First-principles data

tetragonal InZn$_{4}$Sr$_{2}$Si$_{3}$ [#115] by r²SCAN → 450 nm reflectance 54 %, 550 nm reflectance 48 %, 633 nm reflectance 48 %, 650 nm reflectance 47 %
ScNbAs2 [R3m] by r²SCAN → ε′(633 nm) 10, imaginary part of the dielectric constant at a wavelength of 633 nm 17
InGaAs$_{2}$ channel with a Sr$_{0.6}$La$_{0.4}$O$_{1.2}$ dielectric by dielectric-dependent PBE0 (remark: a learned potential made the glass; this method failed its lab check) → calculated insulator bandgap E$_{g}$ 4.452 eV
Rb2MgCdF6 [Fm-3m], +2% biaxial strain in the (001) plane by HSE06+BSE → E$_{b}$^exc of the direct-exciton ground state 1.667 eV, photon energy of the first optically allowed exciton resonance 5.782 eV, index of refraction n at a wavelength of 589 nm accounting for electron-hole attraction 1.551
BeCd2Hg2Te5 [P1] by DFT-LDA (remark: doubtful: it includes the strain energy of another functional's geometry) → enthalpy of formation -0.25 eV/atom
CsLaZnTe3 [Cmcm] by derived from AMSET without the carriers' screening of phonons (r²SCAN's bands fitted to HSE06's, with spin-orbit coupling), and from the phonons' Boltzmann equation (r²SCAN+rVV10) → maximum p-type thermoelectric figure of merit at 900 K (κ$_{L}$ scaled from 300 K) 0.64
monoclinic EuNaCl$_{4}$ [#13] by r²SCAN+rVV10 → conduction-band effective mass 7.20 m0
(100) orthorhombic Pt$_{2}$MgCa$_{2}$ surface [#71], thickness t = 4.3 Å by r²SCAN → specific surface energy 0.95 J/m2
tetragonal Sn$_{4}$RuNi [#140] by r²SCAN → minimum Ru–Sn interatomic distance 2.76 Å, minimum Ni–Ru interatomic distance 2.82 Å
orthorhombic PdY$_{2}$ [#62], V$_{\mathrm{Y}}^{×}$, Y-rich chemical potential, lattice site 4c, frac. coords. [0.01, 0.25, 0.17] by r²SCAN → formation energy without structural relaxation 2.51 eV, total moment difference (final − initial) 0.0 μB
SrRh2Bi2 [P21/m] by r²SCAN → elastic constant C$_{11}$ 115 GPa, elastic constant C$_{12}$ 64.7 GPa, elastic constant C$_{13}$ 76.8 GPa, elastic constant C$_{22}$ 117 GPa, elastic constant C$_{23}$ 74.6 GPa, elastic constant C$_{33}$ 109 GPa
trigonal Al$_{2}$Pt$_{3}$PdLa$_{2}$ [#156] by r²SCAN → unscreened intraband plasma energy 4.45 eV, minimum unscreened plasma energy over polarizations 3.77 eV, ħω of the lowest plasmon 12.39 eV, plasmonic FOM (−Re ε/Im ε) at 633 nm 0.32, α$_{s}$ (opaque sample) 41 %, fraction of daylight transmitted by a 10-nm-thick film 43 %
tetragonal InHg$_{2}$AgSe$_{4}$ [#121] by HSE → mean atomic volume 28.9 Å³/atom
SrSnO$_{3}$/KNbO$_{3}$ heterojunction on a (001) BaTiO$_{3}$ substrate by a dielectric-dependent hybrid+SOC → valence band offset of SrSnO$_{3}$ with respect to KNbO$_{3}$ -0.644 eV, calculated band gap of SrSnO$_{3}$ 4.503 eV, calculated band gap of KNbO$_{3}$ 2.891 eV
CaB2O2(OH)4 [C2/c] by r²SCAN → dω/dP of the highest-frequency phonon -6.3 cm-1/GPa, mode gamma of the highest-energy phonon -0.12, min. Grüneisen γ (modes ≥ 50 cm-1) -0.47, K 74 GPa
tsumoite (bismuth monotelluride) by HSE → calculated band gap in the presence of spin-orbit coupling 0.00 eV
CuAu-I AlInAs$_{2}$, C$_{\mathrm{As}}$ by r²SCAN+rVV10 with HSE06 band edges → (0/1-) acceptor level above the valence band 0.04 eV, (0/1-) acceptor level below the conduction band 1.49 eV
(010) monoclinic SnB$_{2}$S$_{4}$ surface [#14], S-terminated, with B beneath by r²SCAN → change in distance of the outermost S atoms from the slab midplane on relaxation -0.18 Å
Ba2FeSbSe5 [Pnma] by r²SCAN+rVV10 → absolute value of the spin moment μ$_{S}$ at the Fe site (SOC included) 3.49 μB
triclinic TlZnF$_{6}$ [#2] by r²SCAN+D3(BJ)+SOC (remark: doubtful: it includes the strain energy of another functional's geometry) → enthalpy of formation -1.89 eV/atom
tetragonal Y$_{5}$P$_{4}$S [#87] by r²SCAN → mean Bader basin volume V$_{Bader}$ of Y 15.0 Å^3, mean Bader basin volume V$_{Bader}$ of P 30.6 Å^3, mean Bader basin volume V$_{Bader}$ of S 28.0 Å^3
monoclinic CuLaTeS [#14], positive charge carriers (holes) by r²SCAN+SOC (remark: The undoped crystal's own electrons and holes change the coefficient by 10 μV/K or more up to 10¹⁸ per cm³ at 600 K and up to 10¹⁹ at 900 K, and the second set's often at heavier doping and lower temperature too. Those values hang on the gap, and on giving electrons and holes the same relaxation time. r2SCAN usually makes a gap too narrow. HSE06 gives these bands a gap of 0.87 eV) → Seebeck coefficient (1e+18 cm⁻³ doping, 300 K) 383 μV K⁻¹, Seebeck coefficient (1e+19 cm⁻³ doping, 300 K) 199 μV K⁻¹, Seebeck coefficient (1e+20 cm⁻³ doping, 300 K) 85 μV K⁻¹, Seebeck coefficient (1e+21 cm⁻³ doping, 300 K) 34 μV K⁻¹
orthorhombic RuCrY$_{2}$O$_{7}$ [#74] by r²SCAN+U → modulus of the ruthenium nuclear quadrupole coupling e²Qq/h 89.4 MHz, highest NQR transition frequency for Ru 26.5 MHz
BaSn2VF8 [P-1] by r²SCAN+U → ⟨μ$_{spin}$(V)⟩ including induced moments 3 μB
BaPt2P3 [P21/c], at 300 K by r²SCAN → intragranular κ$_{lat}$ along the a axis (grain size 100 nm) 1.8 W/mK, b-axis κ$_{ph}$ within one 100 nm crystallite 2.1 W/mK, intragranular κ$_{lat}$ along the c axis (grain size 100 nm) 1.2 W/mK
BaNiO2 [Pnma, no. 62] by r²SCAN+rVV10 → total magnetic moment per atom 0.00 Bohr magnetons per atom
rhombohedral indium tribromide [#148], Cu$_{\mathrm{i}}$, in the growth limit that most favours this defect by r²SCAN+rVV10 with HSE06 band edges (remark: further charges may be stable) → formation energy ΔE$_{f}$ with the Fermi level at the center of the bandgap 0.21 eV
rhombohedral NbTi$_{3}$C$_{2}$N$_{2}$ [#160] by r²SCAN+D3(BJ)+SOC (remark: doubtful: it includes the strain energy of another functional's geometry) → enthalpy of formation -1.41 eV/atom
triclinic C$_{2}$H$_{8}$Cl$_{2}$N$_{4}$O$_{2}$Zn [#2] by r²SCAN+rVV10 → N 2p orbital occupancy per atom 4.2, band center ε_2p − E$_{VBM}$ of occupied N states -4.75 eV, H 1s orbital occupancy per atom 0.5, band center ε_1s − E$_{VBM}$ of occupied H states -7.17 eV, Cl 3p orbital occupancy per atom 5.7, band center ε_3p − E$_{VBM}$ of occupied Cl states -1.18 eV
triclinic RuHgF$_{6}$ [#2] by HSE → calculated direct band gap 2.10 eV
UPdAs2 [P4/nmm] by mBEEF → DOS near E$_{F}$ (about ±0.4 eV) 1.399 states/eV per atom, maximum atom-resolved spin moment 1.780 μB; vs experiment: ordered moment = 1.69 μB (for U, 8.7 K, neutron diffraction)
Ca2RhPd3Ge4 [P-4m2] by r²SCAN → bandwidth of hyperbolic dispersion 0.00 eV, mean interband ε″ (800–2500 nm) 39